First-principles data

Q: What does r2SCAN+rVV10 give for YbAuSn (P-6m2)?
A: The formation energy is -0.84 eV/atom.

Q: What does r2SCAN+U give for monoclinic Co₃NiAgO₈ (C2/m)?
A: The energy above hull is 108 meV/atom and the density is 5.26 g/cm³.

Q: What does r2SCAN+U give for monoclinic PuTl₂Cl₆ (P2₁/c)?
A: The magnetic moment is 0.44 μB/atom.

Task: estimate the r2SCAN result for Mg3Ag7Zn2 (I4/mmm).
Answer: resistivity times mean free path along worst axis 10.5 ×10⁻¹⁶ Ω m²

Task: estimate the HSE06 result for an Asᵢ center in orthorhombic SbO₅As (P2₁2₁2₁).
Answer: transition level above valence band (+3/+1) 2.05 eV and transition level below conduction band (+3/+1) 1.92 eV

Q: What does r2SCAN give for trigonal Zn₂Pt₂ScSr (P3̄m1)?
A: The width of hyperbolic range is 0.03 eV and the mean interband ε2 from 800 to 2500 nm is 20.

Q: What does r2SCAN give for La2Ni12Si7 (P-6)?
A: The resistivity times mean free path along worst axis is 63.9 ×10⁻¹⁶ Ω m².

Q: What does r2SCAN with independent particles and HSE06's gap give for monoclinic Mo₄Li₃O₅N₃ (C2/m) (gap: HSE06, wavelength: 589, thickness: 500)?
A: The spread of the onset of absorption between polarisations is 0.42 eV, the absorption coefficient at 589 nm is 8.26 per μm, the limiting solar efficiency of a film 500 nm thick is 11.8 % and the electronic permittivity by independent particles is 9.32.

Task: estimate the r2SCAN+U result for monoclinic MoTmSr₂O₆ (C2/m).
Answer: formation energy -3.12 eV/atom

Q: What does r2SCAN+rVV10 with HSE06 band edges give for GaF₃ (0001) [R3̄c] with a Pt (111) [Fm3̄m] overlayer (remark: this method failed a lab check: a barrier's change between two metals on one substrate)?
A: The electron barrier is 3.02 eV and the hole barrier is 4.74 eV.

Task: estimate the r2SCAN+rVV10 result for Fm-3m SrF2(111) on monolayer HfS2 (remark: this method missed its lab check).
Answer: static permittivity of the film along the normal 6.40

Task: estimate the PBEsol result for orthorhombic Co₃FeGe (Cmcm) (at 4 GPa).
Answer: magnetic moment 1.26 μB/atom

Q: What does r2SCAN+rVV10 give for monoclinic AgLaSr₂Se₄ (P2/m)?
A: The shear modulus is 24.3 GPa, the Young's modulus is 63.1 GPa, the Poisson ratio is 0.30, the density is 5.40 g/cm³, the hydrostatic bulk modulus is 52.5 GPa and the universal anisotropy index is 0.44.

Q: What does HSE06 give for an As(Ge) center in monoclinic ScGe (scandium monogermanide) (C2/c) (substitution level 1/14)?
A: The density of states within about 0.4 eV of the Fermi level is 0.377 states/eV per atom.

Task: estimate the r2SCAN+U+rVV10 result for tetragonal Mn₂Rb₃Cl₇ (I4/mmm).
Answer: electron mass (in the ab plane) 1.5 m_e and electron mass (along c) 49 m_e

Q: What does r2SCAN give for tetragonal K₂Cs₂TeO₅ (P4₂/mnm)?
A: The bulk modulus is 41 GPa.

Task: estimate the r2SCAN result for Nb5Mn4Fe (P4/mmm).
Answer: states at the Fermi level 0.51 per eV per atom

Task: estimate the r2SCAN+U result for triclinic W₃Bi₁₇O₃₃ (P1).
Answer: mean Bader basin volume (Bi) 21.0 Å³, mean Bader basin volume (W) 9.9 Å³ and mean Bader basin volume (O) 14.2 Å³

Q: What does r2SCAN shifted to the HSE06 gap give for Ca(PF6)F (P-1)?
A: The refractive index at long wavelengths is 1.42, the electronic permittivity is 2.01, the refractive index at 589 nm is 1.42, the birefringence at long wavelengths is 0.016, the birefringence at 589 nm is 0.017 and the Abbe number is 130.

Task: estimate the PBEsol result for hexagonal RbCdCO₃H (P6̄m2) (remark: without LO-TO splitting).
Answer: highest zone-center phonon 1435 cm-1

Task: estimate the PBEsol result for tetragonal SnAu₂MgCa (I4̄m2) (fixed SrMgAu₂Sn cell) (remark: without LO-TO splitting).
Answer: highest zone-center phonon 226 cm-1

Task: estimate the PBE+D3 result for orthorhombic Sn₂BaS₅ (Pccn).
Answer: volume 25.0 Å³/atom
Experimentally, it has a volume of 25.21 Å³/atom (293 K, diffraction).

Task: estimate the r2SCAN+rVV10 result for a film of Si₂CN₄ (100) [Aea2] on GeAsSe (001) [Pnna].
Answer: work of separation 0.277 J/m², shortest distance across 1.87 Å and interface dipole 0.363 eV

Task: estimate the r2SCAN result for the (10-1) surface of La7Sc8ThO24 (P-1).
Answer: surface energy 1.22 J/m2

Q: What does r2SCAN give for monoclinic PuO₂H₂Cl (P2₁/m)?
A: The energy above hull is 0.0 meV/atom, the cohesive energy is 4.62 eV/atom, the density is 6.86 g/cm³ and the formation energy with spin-orbit coupling is -2.119 eV/atom.

Task: estimate the HSE06+SOC result for Si0.90625Sn0.09375/Ge on Si0.25Ge0.75(001).
Answer: electron barrier from the first layer into the second 0.540 eV, hole barrier from the first layer into the second -0.543 eV and theoretical second layer's gap 0.704 eV

Task: estimate the r2SCAN result for the (100) FeB-type CuEu surface (outermost layer Eu, subsurface Cu).
Answer: surface energy 0.84 J/m2

Q: What does r2SCAN+SOC give for orthorhombic Ag₂Si₂O₅ (Pbcn)?
A: The undoped conductivity over relaxation time (a, 900 K) is 0.00049 ×10¹⁸ per Ω m s, the undoped conductivity over relaxation time (b, 900 K) is 0.00042 ×10¹⁸ per Ω m s and the undoped conductivity over relaxation time (c, 900 K) is 0.00034 ×10¹⁸ per Ω m s.

Q: What does PBEsol give for Ba2H2O2ClBr (P3m1) (on the lattice of Sr2H2O2ClBr)?
A: The lowest optical phonon at the zone centre (negative if imaginary) is 37.14 cm⁻¹.

Q: What does r2SCAN+rVV10 give for triclinic SnHg₂Br₆ (P1̄)?
A: The theoretical band gap is 1.82 eV.

Q: What does r2SCAN give for the (110) tetragonal AlIr₅Mg₂B₂ surface (P4/mbm) (outermost layer 2 Al, subsurface MgIr₂ and, on the other side, outermost layer MgIr₂, subsurface B)?
A: The mean surface energy is 2.28 J/m² and the mean tensile surface stress averaged over directions is 2.1 N/m.

Task: estimate the r2SCAN result for monoclinic IrHgAg₂F₈ (P2/m).
Answer: energy above hull 12 meV/atom, cohesive energy 3.20 eV/atom, density 6.87 g/cm³ and formation energy with spin-orbit coupling -1.522 eV/atom